Simulation summary

formula	symmetry	case	functional	remark	result	experiment
Ti<sub>2</sub>MoC<sub>3</sub>	Pnma	Ta<sub>Ti</sub> center (site 1 of 2), 1 in 16	PET-OMAD-S (machine-learned potential)	-	substitution energy 0.60 eV	-
(111)-oriented cubic Mg<sub>2</sub>Ge surface	-	-	the study of adsorption in HSE06+D4 (starting from r2SCAN+rVV10's structures)	-	adsorption energy of O by HSE06+D4 0.12 eV	-
CaSc<sub>2</sub>O<sub>4</sub>	Pnma	-	hybrid DFT (HSE06)	-	lattice thermal conductivity in its best direction at 300 K by the Boltzmann equation in HSE06 11.02 W/(m K)	-
BaLa2In2S7	Pbam	holes	r2SCAN+SOC	-	highest power factor over relaxation time (300 K) 13 ×10¹⁰ W/(m K² s)	-
ilmenite ZnSnO<sub>3</sub>	-	+1.5% biaxial strain in the (0001) plane	DFT (r2SCAN)	-	lowest optical phonon at the zone centre (negative if imaginary) 112.0 cm⁻¹; mean electronic relative permittivity 4.342; long-wavelength refractive index (mean over directions) 2.084; birefringence (extraordinary less ordinary index) -0.088	-
Mg<sub>2</sub>ZnSe<sub>2</sub>Te	I-4m2	-	PET-OMat-S (machine-learned potential)	-	lowest optical phonon at the zone centre (negative if imaginary) 49.46 cm⁻¹	-
1L zirconium nitride chloride/aluminum(100) interface	-	-	r2SCAN+rVV10 with HSE06 band edges	this method failed a lab check: a barrier's change between two contacts, against spectra	electron barrier 0.229 eV; hole barrier 2.652 eV	-
FeCu2Al3	P4/mmm	-	DFT (r2SCAN)	-	bulk modulus 135 GPa	-
Pb<sub>3</sub>SbBr<sub>3</sub>	P2<sub>1</sub>/m	-	r2SCAN+rVV10	without LO-TO splitting	highest zone-center phonon 132 cm⁻¹	-
Na2ThTe3	C2/m	-	r2SCAN+SOC	-	valence spin splitting 0.00 meV; valence spin splitting coefficient α 0.00 eV Å; conduction spin splitting 0.00 meV; conduction spin splitting coefficient α 0.00 eV Å	-
CdSiBr<sub>6</sub>	R-3	-	DFT (r2SCAN)	-	lowest optical phonon at the zone centre (negative if imaginary) 47.95 cm⁻¹; mean electronic relative permittivity 4.753; long-wavelength refractive index (mean over directions) 2.180	-
CsInTe<sub>2</sub>	C2/c	-	r2SCAN+rVV10	-	volume 42.9 Å³ per atom	volume = 42.56 Å³/atom (293 K, diffraction)
Ru<sub>2</sub>Si/indium arsenide (001) Schottky junction	-	-	r2SCAN with HSE06 band edges	this method failed a lab check: a barrier's change between two contacts on one III–V crystal; this method failed a lab check: a barrier's change between two nitrides or other such compounds on Si or Ge	electron barrier -0.530 eV; hole barrier 0.779 eV	-
CuGa2GeO6	P1	-	DFT (r2SCAN)	-	energy above hull 63 meV/atom; cohesive energy 4.73 eV/atom; density 6.34 g/cm³	-
CaMgSe2	R-3m	interstitial Se, in the growth that favours it most	r2SCAN with HSE06 band edges	-	formation energy with Fermi level in mid gap 2.40 eV	-
CaIn<sub>2</sub>Sb<sub>2</sub>	P6<sub>3</sub>/mmc	-	r2SCAN+rVV10	-	shear modulus 24.9 GPa; Young's modulus 62.8 GPa; Poisson ratio 0.26; density 5.38 g/cm³; hydrostatic bulk modulus 43.9 GPa; universal anisotropy index 0.02	-
Sr3Mn2HfO9	P-3m1	-	r2SCAN+U	-	elastic constant (C11) 340 GPa; elastic constant (C12) 102 GPa; elastic constant (C13) 106 GPa; elastic constant (C33) 318 GPa; elastic constant (C44) 125 GPa; elastic constant (C14) -5.6 GPa	-
Mo<sub>3</sub>B<sub>2</sub>	Immm	-	DFT (r2SCAN)	-	field gradient Vzz (B) 0.38 ×10²¹ V/m²; field gradient's asymmetry (B) 0.05; quadrupole coupling size (B) 0.372 MHz; highest NQR line (B) 0.186 MHz	-
CrBr<sub>3</sub>	R-3	-	r2SCAN+U+rVV10	-	shear modulus 12.9 GPa; Young's modulus 32.3 GPa; Poisson ratio 0.25; density 4.55 g/cm³; hydrostatic bulk modulus 19.0 GPa; universal anisotropy index 2.7	density = 4.63 g/cm³, bulk modulus = 23 GPa (rhombohedral layered, ambient-pressure phase, 300 K, high-pressure X-ray powder diffraction)
Sn5Ge2Si3	Imm2	-2.4% biaxial strain in the (100) plane	MACE-MPA-0 (machine-learned potential)	-	lowest optical phonon at the zone centre (negative if imaginary) 25.42 cm⁻¹	-
BiSeO	I4/mmm	-	PBEsol+D3	-	electron effective mass 0.26 electron masses	-
K<sub>3</sub>Cr(CN)<sub>6</sub>	P2<sub>1</sub>/c	-	DFT (r2SCAN)	-	electrons per atom (filled shells, N 2p) 3.6; band centre from the valence band top (filled shells, N 2p) -2.29 eV	-
bcc lithium(100)/orthorhombic Fe<sub>3</sub>Al<sub>2</sub>Si<sub>4</sub>(010)	-	-	r2SCAN+rVV10	-	work of separation 2.28 J/m²; shortest distance across 2.38 Å; contact potential -2.07 eV	-
AgFeBr<sub>2</sub>I<sub>2</sub>	C2	-	hybrid DFT (HSE06)	-	formation energy -0.67 eV per atom	-